Simulation summary

Co2As2O5 in P-1, #2 was studied in DFT-HSE06, where its calculated band-gap energy equals 3.85 eV. Within DFT-HSE06, RbCoZnH6 in P312, #149 is found to have a calculated band-gap energy of 3.33 eV. Within DFT-HSE06, CsAgYCl5 in C2/c, #15 is found to have a calculated band-gap energy of 4.80 eV. KDP-type ADA was studied in DFT-r2SCAN, where its calculated band-gap energy equals 5.08 eV. Within DFT-r2SCAN, the (11-20) InGa3P3As surface in R3m, #160 (4.0 Å slab) is found to have a calculated band-gap energy of 2.11 eV. LiEu2AlSi2 in Ibam was studied in DFT-HSE06, where its calculated band-gap energy equals 0.00 eV. Th2Ta2O9 in C2221, #20 was studied in DFT-HSE06, where its calculated band-gap energy equals 4.95 eV. TiGeO4 in Cmmm, #65 was studied in DFT-HSE06, where its calculated band-gap energy equals 2.97 eV. Ta5W in P-1, #2 was studied in HISS, where its calculated band-gap energy equals 0.00 eV. CdAs2 in I4122 was studied in GW (G0W0@r²SCAN), where its calculated band-gap energy equals 0.85 eV. Measurements on CdAs2 (I4122) find a band gap of 1.0 eV (approximate value, crystalline). Within DFT-HSE06, Zr3O2S in P63/mmc is found to have a calculated band-gap energy of 0.00 eV. C13H21NaO4 in P1, #1 was studied in DFT-HSE06, where its calculated band-gap energy equals 5.23 eV. Within DFT-r2SCAN, Sc3IrSi3 in C2/m, #12 is found to have a calculated band-gap energy of 0.00 eV. Within BEEF-vdW, manganese metal in Im-3m, #229 is found to have a calculated band-gap energy of 0.00 eV. Measurements on Mn (β, P4132) find a band gap of 0 eV (metallic, no gap). BaBi2Ta2O9 in I4/mmm was studied in DFT-HSE06, where its calculated band-gap energy equals 3.62 eV. Within RS-DDH, orthorhombic perovskite magnesium metatitanate is found to have a calculated band-gap energy of 3.97 eV. In experiments on MgTiO3 (geikielite, R-3), the band gap is 3.7 eV. Within DFT-HSE06, Ba4Y2Cu5PdO14 in Pmmm, #47 is found to have a calculated band-gap energy of 0.00 eV. Within an optimally tuned hybrid with spin-orbit coupling, chalcopyrite In0.5Ga0.5P in I-42d, #122 is found to have a calculated band-gap energy of 2.02 eV. In experiments on In0.5Ga0.5P (alloy, F-43m), the band gap is 1.9 eV (295 K). Within DFT-r2SCAN, Zr2B in Cmcm, #63 is found to have a calculated band-gap energy of 0.00 eV. CsRb2Cl3 in Immm was studied in r²SCAN+rVV10, where its calculated band-gap energy equals 5.42 eV. Within G0W0 with spin-orbit coupling, MoTeSe in Pnma is found to have a calculated band-gap energy of 1.30 eV. Th(SO4)(TeO3) in P21/c, #14 was studied in r²SCAN+rVV10, where its calculated band-gap energy equals 4.87 eV. Within rMS-RPBEl, Ca2Pd3Ag in R-3m is found to have a calculated band-gap energy of 0.00 eV. InAl5Sb6 in P3m1, #156 was studied in EV93, where its calculated band-gap energy equals 0.89 eV.